Calculated properties

According to DFT-r2SCAN, orthorhombic Au3CuY3CaSi4 (space group Cmcm) has a bulk elastic modulus of 94 GPa. According to GFN1-xTB (tight binding), tetragonal In3P2As (space group P-4m2) (remark: without LO-TO splitting) has a maximum zone-center phonon frequency (no LO-TO splitting) of 349 cm-1. According to r2SCAN+U, tetragonal iron titanium molybdenum oxide FeTiMoO6 (space group P4_2nm) has a mass density of 5.02 g/cc. At the r2SCAN+rVV10 level, orthorhombic gallium aluminum sulfide GaAlS3 (space group Cmc2_1) shows an E_exf of 17.9 meV/Å^2, an energy per atom required to isolate a layer from the bulk of 38 meV per atom, a depth of the monolayer valence band maximum below the vacuum level of 7.10 eV and a 1L electron affinity of 3.71 eV. According to DFT-HSE06, NiCO3 (space group Pna21) has a theoretical smallest direct gap of 4.97 eV. At the DFT-HSE06 level, a Sn substitutional on Al (Sn(Al)) in glassy O0.625Al0.25Hf0.125 (mean across sites) (remark: this method missed its lab check; a learned potential made the glass) shows a vertical (Franck–Condon) -1 → 0 transition level above the VBM of 1.20 eV and an unrelaxed charge transition level, energy below E_CBM, -1 → 0 in the -1 geometry of 4.53 eV. At the a learned potential level, glassy Al0.45Si0.41Sc0.14O1.705 shows a ρ of 2.680 g/cc, a total atom concentration of 76.27 atoms/nm³ and a mean cation co-ordination number of 4.38. At the DFT-r2SCAN level, CdZn4Se5 (space group I-4m2) shows an E_above_hull of 9 meV per atom, an E_coh per atom of 2.78 eV per atom and a mass density of 5.35 g/cc. At the r2SCAN+U level, MgFe2SbO6 (space group P1) shows a Pugh ratio (K/G) of 2.30, a speed of longitudinal sound waves of 7.10 km s⁻¹, a shear wave velocity of 3.73 km s⁻¹, an average acoustic velocity of 4.17 km s⁻¹, a Θ_D of 561 K and a minimum lattice thermal conductivity of 1.7 W m-1 K-1. According to DFT-r2SCAN, Zn2HfGeO6 (space group P21/c) has a theoretical smallest direct gap of 2.83 eV. At the DFT-r2SCAN level, monoclinic gallium titanium oxide Ga4TiO8 (space group C2/m) shows a CBM effective mass of 2.00 m_0. At the r2SCAN+U level, CaCu3(P2O7)2 (space group P21/c) shows an average QTAIM atomic volume of Ca of 13.1 Å3, an average QTAIM atomic volume of Cu of 9.0 Å3, an average QTAIM atomic volume of P of 2.8 Å3 and an average QTAIM atomic volume of O of 13.9 Å3. At the DFT-r2SCAN level, orthorhombic magnesium chromium nitride Mg2CrN3 (space group Cmc2_1) shows an effective density of states for holes at T = 300 K of 2.3e+20 per cm³, an E(VB) − E(VB−1) in the spin channel of the valence-band maximum of 0.05 eV and an energy separation between the spin-up and spin-down valence-band maxima of 1.29 eV. According to DD-RSH-CAM, a Be substitutional on B (Be(B)) in orthorhombic Mg8B5N10I (space group Imma) (8h position, fractional coordinates 0, 0.11, 0.1) (remark: further charges may be stable) has a trap level E_t − E_v (0/-1) of 1.92 eV and a trap depth E_c − E_t (0/-1) of 3.44 eV. At the SevenNet-l3i5 (machine-learned potential) level, tetragonal perovskite NbKO3 shows a V/N of 13.7 A^3/atom. In the lab, NbKO3 (P4mm) shows a volume of 12.98 Å³/atom (diffraction). At the r2SCAN+rVV10 level, monoclinic potassium lanthanum yttrium selenide K3La2YSe6 (space group C2/m) shows an average QTAIM atomic volume of K of 21.6 Å3, an average QTAIM atomic volume of La of 22.2 Å3, an average QTAIM atomic volume of Y of 15.6 Å3 and an average QTAIM atomic volume of Se of 40.6 Å3. According to DFT-r2SCAN, a neutral interstitial N atom (N(i)) in tetragonal Pt8Au intermetallic (space group I4/mmm) (simulation box of 27 atoms) has a maximum displacement of a host atom from its unrelaxed position of 0.187 Å. According to DFT-r2SCAN, LaMoN3 (space group R3c) has a frequency of the strongest IR mode of 290 cm-1, an infrared intensity I_IR of the strongest IR-active phonon of 6342 km/mol, a total IR intensity of 16161 km/mol and a maximum polar LO phonon wavenumber of 824 cm-1. At the r2SCAN+rVV10 level, trigonal nickel iridium telluride Ni2IrTe6 (space group P-31m) shows an optical dielectric constant (real part, 633 nm) of -1.3 and an Im(ε) at 633 nm of 21. At the PET-OMat-S (machine-learned potential) level, orthorhombic zirconium zinc nitride Zr2ZnN (space group Cmcm) shows a formation energy of -1.10 eV per atom. At the DFT-r2SCAN level, orthorhombic tantalum cobalt phosphide TaCoP (001) (space group Pnma) (top layer Ta, then P) shows a surface energy per unit area of 2.63 J/m2. According to r2SCAN shifted to the HSE06 gap, Ba3PbSn2O9 (space group P-3m1) has a theoretical blueshift of the absorption onset from the bandgap of 0.48 eV, a direct absorption onset at α = 10 μm⁻¹ of 3.45 eV, an α at 589 nm (direct transitions only) of 5.0 per μm and a photovoltaic efficiency limit of a 0.5 μm film from direct optical transitions of 19.3 %. At the DFT-r2SCAN level, Ba3CuPtO6 (space group C2/c) shows a Ba-projected mean phonon frequency of 110 cm-1, a Cu-projected mean phonon frequency of 200 cm-1, a Pt-projected mean phonon frequency of 189 cm-1 and an O-projected mean phonon frequency of 386 cm-1. According to r2SCAN+rVV10, amorphous Al77La18Si5 oxide (remark: a learned potential made the glass; this method failed its lab check; its conductivities tend to be low) has a thermal conductivity at 600 K from Allen-Feldman theory of 1.26 W m-1 K-1.